DFT results

- Rb2LiAlF6 in R-3m: DFT (r2SCAN) (remark: without LO-TO splitting) maximum zone-center phonon frequency (no LO-TO splitting) 652 cm^-1
- RuAgRh2 in P3m1: DFT (r2SCAN) (remark: without LO-TO splitting) maximum zone-center phonon frequency (no LO-TO splitting) 253 cm^-1
- RbOH in Cmc2_1: DFT (r2SCAN) (remark: without LO-TO splitting) maximum zone-center phonon frequency (no LO-TO splitting) 3568 cm^-1
- Y2Sc3N5 in C2/m: PET-OMAD-S (machine-learned potential) (remark: without LO-TO splitting) maximum zone-center phonon frequency (no LO-TO splitting) 610 cm^-1
- zinc-blende CdTe in F-43m, +0.75% biaxial strain in the (111) plane: DFT (PBEsol) (remark: without LO-TO splitting) maximum zone-center phonon frequency (no LO-TO splitting) 141 cm^-1; vs experiment: unstrained CdTe (F-43m): highest zone-centre phonon = 141 cm⁻¹ (Raman scattering)
- strontiofluorite (SrF2): DFT (LDA) (remark: without LO-TO splitting) maximum zone-center phonon frequency (no LO-TO splitting) 303 cm^-1; vs experiment: highest zone-centre phonon = 383 cm⁻¹ (fluorite, 300 K)
- Be2VO3F3 in C2: DFT (r2SCAN) (remark: without LO-TO splitting) maximum zone-center phonon frequency (no LO-TO splitting) 1049 cm^-1
- ZnAl in Fd-3m: DFT (PBEsol) (remark: without LO-TO splitting) maximum zone-center phonon frequency (no LO-TO splitting) 239 cm^-1
- TiMoN2 in P-6m2: DFT (PBEsol) (remark: without LO-TO splitting) maximum zone-center phonon frequency (no LO-TO splitting) 620 cm^-1
- GaBP2 in R3m: PET-MAD-S 1.6+D3(BJ) (machine-learned potential) (remark: without LO-TO splitting) maximum zone-center phonon frequency (no LO-TO splitting) 725 cm^-1
- rhombohedral double perovskite Ba2BiSbO6: hybrid DFT (HSE06) (remark: without LO-TO splitting) maximum zone-center phonon frequency (no LO-TO splitting) 700 cm^-1
- BaCu2S2 in I4/mmm, -3% biaxial strain in the (001) plane: DFT (PBEsol) (remark: without LO-TO splitting) maximum zone-center phonon frequency (no LO-TO splitting) 313 cm^-1
- Ac2MgSiO6 in Fm-3m: DFT (r2SCAN) (remark: without LO-TO splitting) maximum zone-center phonon frequency (no LO-TO splitting) 743 cm^-1
- TiB in Pnma: DFT (PBEsol) (remark: without LO-TO splitting) maximum zone-center phonon frequency (no LO-TO splitting) 787 cm^-1
- zinc-blende AlAs in F-43m, +4.5% uniaxial strain along [001], other dimensions held: SevenNet-0 (machine-learned potential) (remark: without LO-TO splitting) maximum zone-center phonon frequency (no LO-TO splitting) 277 cm^-1; vs experiment: unstrained AlAs (zinc blende, F-43m): highest zone-centre phonon = 363 cm⁻¹ (Raman)
- Zr2P2S in P-3m1: PET-MAD-S 1.6 (machine-learned potential) (remark: without LO-TO splitting) maximum zone-center phonon frequency (no LO-TO splitting) 326 cm^-1
- ZrOs2 in P63/mmc: DFT (PBEsol) (remark: without LO-TO splitting) maximum zone-center phonon frequency (no LO-TO splitting) 242 cm^-1
- ordered In0.5Al0.5N in R-3m: PET-OMAD-S (machine-learned potential) (remark: without LO-TO splitting) maximum zone-center phonon frequency (no LO-TO splitting) 618 cm^-1
- CaWO4 in I41/a: PET-OMAD-S (machine-learned potential) (remark: without LO-TO splitting) maximum zone-center phonon frequency (no LO-TO splitting) 897 cm^-1; vs experiment: highest zone-centre phonon = 912 cm⁻¹ (scheelite, single crystal, Raman, Ag mode)
- ordered Zr0.25Hf0.75N in Pm-3m: DFT (PBEsol) (remark: without LO-TO splitting) maximum zone-center phonon frequency (no LO-TO splitting) 524 cm^-1
- delafossite CuRhO2 in R-3m: DFT (PBEsol) (remark: without LO-TO splitting) maximum zone-center phonon frequency (no LO-TO splitting) 688 cm^-1
- C15 CaAl2 in Fd-3m: DFT (PBEsol) (remark: without LO-TO splitting) maximum zone-center phonon frequency (no LO-TO splitting) 361 cm^-1
- Hf2NbC2N in P3m1: DFT (PBEsol) (remark: without LO-TO splitting) maximum zone-center phonon frequency (no LO-TO splitting) 633 cm^-1
- TaVN2 in P-6m2: DFT (PBE) (remark: without LO-TO splitting) maximum zone-center phonon frequency (no LO-TO splitting) 661 cm^-1